First-principles data

At the DFT (PBEsol) level, WNb<sub>3</sub> [P2/m, No. 10] shows a crystal density of 11.37 g cm⁻³, an avg. NN distance r<sub>NN</sub> of 2.775 Å, an a-axis length of 2.782 Å, a b-axis length of 4.586 Å, a lattice parameter c of 5.378 Å and a β (conventional cell) of 99.93 °.

According to rigid-ion Morse (force field), ZnO [F-43m] (at 6 GPa) has a V/N of 11.2 Å3/atom. Experimentally, ZnO (P63mc) at ambient pressure has a volume of 11.80 Å³/atom (diffraction).